First-principles data

When Zn₃Rh₃Sb in R-3m is calculated with HSE06, the calculated band gap is 0.00 eV.
When Ag₃Rb₂FrAs₂ in R-3m (fixed FrRb₂Ag₃Sb₂ cell) is calculated with B1WC, the calculated band gap is 1.89 eV.
When GaKCl₄ in Pnna is calculated with HSE06, the calculated band gap is 5.95 eV.
We ran r2SCAN on lanarkite (Pb₂O₅S) and found that its calculated band gap is 3.61 eV.
We ran HSE06 on a random alloy of Bi2Te1.867Se1.133 in R-3m and found that its calculated band gap is 0.76 eV.
We ran HSE06 on TiRaTeO₆ in P-31c and found that its calculated band gap is 4.06 eV.
When CuPuPF in P4/nmm is calculated with HSE06, the calculated band gap is 0.00 eV.
When Ru₃Mg₂O₈ in C2/m is calculated with HSE06 (remark: doubtful), the calculated band gap is 0.61 eV.
We ran HSE06 on ZrPt₁₁S₂₄ in R-3 and found that its calculated band gap is 1.23 eV.
We ran HSE06+D3 on WSSe in P-6m2 (strained +3.6% in shear between [1-100] and [0001]) and found that its calculated band gap is 1.29 eV. Measurements on WSSe (P3m1) find an optical gap of 1.9 eV (film, 1 layer, 0 K, photoluminescence).
We ran B3LYP on TaScO₄ in Cmmm and found that its calculated band gap is 4.09 eV.
When Pu₂SrH₈ in C2/m is calculated with HSE06, the calculated band gap is 2.51 eV.